{"formula": "CO2", "sg": "I-42d", "experiment": "CO2 (Pa-3): volume = 14.82 Å³/atom (150 K, diffraction)", "xc": "r2SCAN meta-GGA", "volume [Å³/atom]": 8}
{"formula": "VCr2O6", "sg": "No. 33", "xc": "r²SCANh", "volume [Å³/atom]": 10}
{"formula": "Be4LaNaN4", "sg": "No. 140", "xc": "r²SCAN+rVV10", "volume [Å³/atom]": 11}
{"formula": "alpha-InI3O9", "experiment": "volume = 15.97 Å³/atom (293 K, diffraction)", "xc": "HSE06+D3", "volume [Å³/atom]": 16}
{"formula": "PtAg", "sg": "No. 123", "xc": "EAM (force field)", "volume [Å³/atom]": 15}
{"formula": "rock-salt LaS", "sg": "No. 225", "case": "at 1 GPa", "experiment": "LaS (Fm-3m) at ambient pressure: volume = 24.24 Å³/atom (diffraction)", "xc": "r2SCAN meta-GGA", "volume [Å³/atom]": 25}
{"formula": "Fe2V3O8", "sg": "Cmc21", "xc": "r²SCAN+U", "volume [Å³/atom]": 11}
{"formula": "W3O12B2", "sg": "No. 1", "xc": "DFT (PBEsol)", "volume [Å³/atom]": 15}
{"formula": "K2Ga2Te3", "sg": "C2/m", "xc": "r²SCAN+rVV10", "volume [Å³/atom]": 34}
{"formula": "GdCo3", "sg": "C2/m", "xc": "r2SCAN meta-GGA", "volume [Å³/atom]": 15}
{"formula": "SnYbAs", "sg": "No. 129", "xc": "DFT (PBEsol)", "volume [Å³/atom]": 25}
{"formula": "SrBaSF2", "sg": "No. 129", "xc": "r²SCAN+rVV10", "volume [Å³/atom]": 21}
{"formula": "Ag2BaSiS4", "sg": "No. 23", "xc": "r2SCAN meta-GGA", "volume [Å³/atom]": 23}
{"formula": "Fe2CoO4", "sg": "No. 227", "xc": "SevenNet-0 (machine-learned potential)", "volume [Å³/atom]": 11}
{"formula": "Fe2Rb2Cs5F11", "sg": "No. 65", "xc": "r²SCAN+U", "volume [Å³/atom]": 21}
{"formula": "Li2Se", "sg": "P63/mmc", "experiment": "Li2Se (Fm-3m): volume = 18.05 Å³/atom (diffraction)", "xc": "r²SCAN+D4", "volume [Å³/atom]": 18}